According to DFT-LDA, CuHfTi [P4/mmm] has a calculated band gap of 0.00 eV.
According to HSE06 hybrid DFT, Cs₃F₆Ho [C2/m] (remark: 4f levels left out) has a calculated band gap of 8.14 eV.
At the HSE06+D3 level, GaIn₂S₃Si [P-3m1] shows a calculated band gap of 1.64 eV.
At the r2SCAN+rVV10 level, C₈H₆ClF₃N₂O₄ [P-1] shows a calculated band gap of 3.49 eV.
According to r2SCAN meta-GGA, Lu17Al15O48 [R-3] has a calculated band gap of 4.68 eV.
According to HSE06 hybrid DFT, Br₄CdIn₂ [Pbam] has a calculated band gap of 2.51 eV.
At the HISS level, the (110) FeMn₄Ta₅ surface [P4/mmm] (thickness t = 6.4 Å) shows a calculated band gap of 0.00 eV.
At the BLYP level, MnPtCu2 [I4/mmm] shows a calculated band gap of 0.00 eV.
At the HSE06 hybrid DFT level, Cs₃O₈RbTc₂ [C2/m] shows a calculated band gap of 1.56 eV.
At the HSE06 hybrid DFT level, Tl4SiGeS10 [P1] shows a calculated band gap of 1.93 eV.
At the HSE06 hybrid DFT level, Ca₃InNa₃P₄ [P6₃mc] shows a calculated band gap of 1.66 eV.
At the r2SCAN+rVV10 level, Bi₆CaIn₈ [R-3] shows a calculated band gap of 0.00 eV.
According to GGA-PBEsol, the (100) Hf₂OZr surface [Pnna] (thickness t = 8.3 Å) has a calculated band gap of 0.00 eV.
At the optB88-vdW level, Sc2AuIn [P4/mmm] shows a calculated band gap of 0.00 eV.
According to PBEsol+DMFT, ClSV [C2/m] (-2.4% strain along the [010] axis, no transverse cell relaxation) has a calculated band gap of 0.00 eV.
At the HSE06 hybrid DFT level, pyrochlore Ge₂O₇Tl₂ shows a calculated band gap of 1.33 eV.
According to HSE06 hybrid DFT, PdZn₂ [Fm-3m] (in the unit cell of PdAl₂) has a calculated band gap of 0.00 eV.
At the HSE06 hybrid DFT level, LaMnN₄Sr [P2₁/m] shows a calculated band gap of 2.11 eV.
At the r2SCAN+rVV10 level, ErBiI6 [C2] (remark: 4f levels left out) shows a calculated band gap of 3.05 eV.
At the HSE06 hybrid DFT level, scandium(III) phosphate (ScPO₄) [P6₃mc] shows a calculated band gap of 6.72 eV. In the lab, ScPO4 (I41/amd) shows an optical gap of 7.0 eV (single crystal, excitonic).
According to HSE06 hybrid DFT, AlCrGeO6 [P42nm] has a calculated band gap of 0.71 eV.
According to evGW0@r2SCAN, Hg₃MgS₄ [R3m] (+2.4% equibiaxial strain in (0001)) has a calculated band gap of 0.70 eV.
According to r2SCAN meta-GGA, As₂Ca₂Cd₂Se₂Sr [R-3m] has a calculated band gap of 1.46 eV.
According to HSE06 hybrid DFT, Ca₂IN [P6₃/mmc] (+2% equibiaxial strain in (10-10)) has a calculated band gap of 3.29 eV.
At the r2SCAN+rVV10 level, AlBF₄S [P2₁/c] shows a calculated band gap of 3.59 eV.
At the HSE06 hybrid DFT level, Br₈K₂NaPa [P2/m] shows a calculated band gap of 2.24 eV.
At the r2SCAN meta-GGA level, B₂CCo₂Tm [I4/mmm] (remark: 4f levels left out) shows a calculated band gap of 0.00 eV.
According to r2SCAN+rVV10, Br₆CsPa [R-3m] has a calculated band gap of 2.18 eV.
At the HSEsol level, Na2MgMn2P2F2 [I4/mmm] shows a calculated band gap of 1.69 eV.
At the GW (G0W0 from r2SCAN) level, CaV2O6 [C2/m] shows a calculated band gap of 5.14 eV.
According to OFR2, InPd₃Sc₄ [R-3m] has a calculated band gap of 0.00 eV.
At the r2SCAN meta-GGA level, C₂GeSV₄ [P-6m2] shows a calculated band gap of 0.00 eV.